Computed values

Task: estimate the r2SCAN result for Rh5B4 [P6_3/mmc, hexagonal].
Answer: volume 10.8 Å³/atom
Experimentally, it has a volume of 10.72 Å³/atom (diffraction).

Q: What does r2SCAN give for Ta2NbW [Fm-3m, cubic]?
A: The volume is 17.4 Å³/atom.

Task: estimate the r²SCAN+rVV10 result for Ti6InSn [Pm-3, cubic].
Answer: volume 17.8 Å³/atom

Task: estimate the r2SCAN result for Ti3Nb [I4/mmm, tetragonal].
Answer: volume 17.6 Å³/atom

Q: What does LDA give for Au6InSn [Cmmm, orthorhombic]?
A: The volume is 18.0 Å³/atom.

Q: What does r2SCAN give for W2RuC [Amm2]?
A: The volume is 12.7 Å³/atom.

Task: estimate the PET-OMat-S (machine-learned potential) result for TiPt6Sn [P4/mmm, tetragonal].
Answer: volume 16.0 Å³/atom

Task: estimate the r2SCAN result for YAuSi [P6_3/mmc, hexagonal].
Answer: volume 20.7 Å³/atom
Experimentally, YAuSi (P63mc) has a volume of 20.03 Å³/atom (diffraction).

Task: estimate the r²SCAN+rVV10 result for C7H4N2F2 [P-1, triclinic].
Answer: volume 10.4 Å³/atom
In experiments on it, the volume is 11.32 Å³/atom (150 K, diffraction).

Q: What does r2SCAN give for rock salt SrS?
A: The volume is 27.6 Å³/atom.
Measurements on it find a volume of 27.26 Å³/atom (diffraction).

Q: What does r²SCAN+rVV10 give for C4H7InO5 [Cmcm, orthorhombic]?
A: The volume is 10.2 Å³/atom.

Task: estimate the r2SCAN result for Hf3TaAl2C2 [P3m1, trigonal].
Answer: volume 15.9 Å³/atom